DFT results

Formula, Space group, Functional, Remark, Result, measured
Mn2Rh4SnGe, #166, r2SCAN, -, density 10.19 g/cm³; energy above competing phases 8 meV/atom; cohesive energy 5.00 eV/atom; states at Fermi level 0.30 per eV per atom, -
Mg6CdIn, #187, WC, -, calculated band gap 0.0 eV, -
Cs2NaNbS4, #121, r2SCAN+rVV10, -, density 3.39 g/cm³; energy above competing phases 66 meV/atom; cohesive energy 4.12 eV/atom, -
TaSiC2, P3m1, PET-MAD-S 1.6 (machine-learned potential), -, elastic constant C44 84.47 GPa; Poisson's ratio (Hill average) 0.275; longitudinal speed of sound in a polycrystal 6.711 km/s; transverse speed of sound in a polycrystal 3.739 km/s; elastic Debye temperature 537.8 K, -
sodium tantalate, #161, r2SCAN, doubtful: it includes the strain energy of another functional's geometry, formation energy -2.9 eV/atom, "NaTaO3 (orthorhombic perovskite, Pnma): formation enthalpy -1378 kJ/mol (powder, 298 K, oxide melt solution calorimetry with thermochemical cycle)"
Fr5I3BrCl, #99, r2SCAN+rVV10, -, density 5.98 g/cm³; energy above competing phases 14 meV/atom, -
KYS2, #166, PBEsol on HSE06 bands + spin-orbit coupling, -, electron mobility at 300 K (mean over directions) 35.26 cm²/(V s); electron mobility at 300 K (in the basal plane) 38.83 cm²/(V s); electron mobility at 300 K (along c) 28.11 cm²/(V s), -
Ba4As2O, #39, r2SCANh, -, calculated band gap 1.5 eV, -